First-principles data

In the lab, CaCu2Si2 (I4/mmm) shows a volume of 16.32 Å³/atom (diffraction). Within rev-vdW-DF2, CaCu2Si2 (I4/mmm, tetragonal) is found to have a cell volume per atom of 16 Å^3/atom. Experimentally, HfAl3 (I4/mmm) has a density of 6.31 g/cm³ (X-ray). L12 hafnium trialuminide was studied in r2SCAN meta-GGA, where its crystal density equals 6.43 g/cm³, its E_compound − E_competing phases equals 30 meV atom⁻¹, its atomization energy per atom equals 4.69 eV atom⁻¹ and its density of states at the Fermi level equals 0.41 per eV per atom. Cd4Al6O12Se (I-43m, cubic) was studied in r2SCAN meta-GGA, where its computed energy band gap equals 3.2 eV. ZrO2 (Pca21) was studied in r2SCAN+rVV10, where its magnetic moment per atom equals 0.0 μB/atom.